Computed values

TaS5 (P21/m, monoclinic) by r²SCAN+rVV10 -> interlayer slip barrier per unit area 4.60 meV/Å², interlayer sliding barrier (at the harder gap if there are two) 4.60 meV/Å²
PtLaGe2Si (I4mm, tetragonal) by r2SCAN meta-GGA (remark: without LO-TO splitting) -> highest Γ-point phonon frequency 363 cm-1
Mn3Ag4O8 (R32, rhombohedral) by r²SCAN+U, with HSE06's ε∞ -> highest phonon frequency at Γ with the non-analytical term correction 656 cm-1
diopside (MgCaSi2O6) (C2/c, monoclinic) by optB86b-vdW -> cell volume per atom 11.1 A^3/atom [expt.: volume = 10.96 Å³/atom (297 K, diffraction)]
Mg2Ni3Si2 (Pmma) by r2SCAN meta-GGA -> color coordinate L* 80, CIELAB a* 1, CIELAB b* 9, chroma C* 9
Nb(110)/BaZnOS(010) by r²SCAN+rVV10 with HSE06 band edges (remark: this method failed a lab check: a barrier's change between two metals on one substrate) -> Schottky barrier height for electrons 0.500 eV, Schottky barrier height for holes 2.88 eV
MgLiSbO4 (Imma, orthorhombic) by r²SCAN+rVV10 -> cell volume per atom 11.2 A^3/atom
FeHfSi (Pnma, orthorhombic) by r²SCAN with spin–orbit coupling -> μ_orb of Fe (spins ∥ b) 0.091 Bohr magnetons
ThRb2Br5Cl (I4mm, tetragonal) by r²SCAN+rVV10 shifted to the HSE06 gap -> lowest photon energy with direct absorption coefficient α_dir ≥ 1 μm⁻¹ 5.50 eV, theoretical absorption onset energy minus bandgap 0.26 eV, lowest photon energy with direct absorption coefficient α_dir ≥ 10 μm⁻¹ 5.58 eV, α at 589 nm (direct transitions only) 0.00 per μm, ideal PCE at 0.5 μm absorber thickness (direct transitions only) 0.0 %
Zn2BaF6 (P-31m, trigonal) by r2SCAN meta-GGA (remark: without LO-TO splitting) -> highest Γ-point phonon frequency 442 cm-1
Li4Mg2Cd2Bi3Sb (Fmm2) by r2SCAN meta-GGA -> heat of formation -0.47 eV per atom
InPd5Zr4 (P4/mmm, tetragonal), +1% uniaxial strain along [110] by MACE-MPA-0 (machine-learned potential) -> strain energy 0.395 meV per atom, σ (uniaxial, tension positive) 0.668 GPa
Al4BeGeN6 (P21, monoclinic) by HSEsol -> theoretical smallest direct band-gap energy Eg,dir 5.33 eV, theoretical band gap in the presence of spin-orbit coupling 5.33 eV, calculated density 3.84 g/cm3, decomposition energy (negative if stable) 14 meV per atom
C13H16N2O9 (P21, monoclinic) by r²SCAN+rVV10 -> ⟨q_Bader⟩(C) 0.76 e, ⟨q_Bader⟩(H) 0.22 e, ⟨q_Bader⟩(O) -1.20 e, ⟨q_Bader⟩(N) -1.30 e
ThOSe (P4/nmm, tetragonal), Y_Th defect by r²SCAN with HSE06 band edges -> (0/1−) level relative to the valence band maximum 0.01 eV, (0/1−) level's depth below the conduction band minimum 1.60 eV
CoMgO3 (P-1, triclinic) by r²SCAN+U -> largest site-resolved magnetic moment 0.93 Bohr magnetons, magnetization 0.00 T, lowest energy among non-FM spin configurations, referenced to FM -8 meV per magnetic atom
Sc2S (Pnma, orthorhombic) by r2SCAN meta-GGA -> number of electrons per f.u. not assigned to any atom 0.07
P-4m2 CdZnTe2(100) [zincblende (110)] on Fddd RuAl2(111) by r²SCAN+rVV10 with HSE06 band edges -> band offset VBM(CdZnTe2) − VBM(RuAl2) -1.07 eV, band offset CBM(CdZnTe2) − CBM(RuAl2) -0.133 eV
Al2Y4O9 (P21/c, monoclinic) by r2SCAN meta-GGA -> wavenumber of the most intense infrared band 763 cm-1, intensity of the strongest IR band 921 km/mol, total infrared absorption intensity 11586 km/mol, highest polar longitudinal optical phonon frequency 926 cm-1
InNaRb2O3 (Cmme, orthorhombic) by r2SCAN meta-GGA -> O 2p orbital occupancy per atom 5.2, occupied O 2p band centre relative to the VBM -0.87 eV
BaAs2 (Pc, monoclinic) by r²SCAN+rVV10 shifted to the HSE06 gap -> theoretical absorption onset energy minus bandgap 0.12 eV, lowest photon energy with direct absorption coefficient α_dir ≥ 10 μm⁻¹ 1.50 eV, α at 589 nm (direct transitions only) 23 per μm, ideal PCE at 0.5 μm absorber thickness (direct transitions only) 24.7 %
Sn2InCa2 (P4/mbm, tetragonal) by r2SCAN meta-GGA -> bulk elastic modulus 42 GPa
Sr2GeTe2S2 (P21/m, monoclinic) by r²SCAN+rVV10 -> magnitude of the S quadrupole coupling constant 21.2 MHz, highest NQR transition frequency for S 10.6 MHz
BaCa3C4O12 (R32, rhombohedral) by r2SCAN meta-GGA (remark: has imaginary modes) -> largest imaginary phonon frequency -44 cm-1, max. phonon frequency 1577 cm-1, highest Γ-point LO phonon wavenumber 1577 cm-1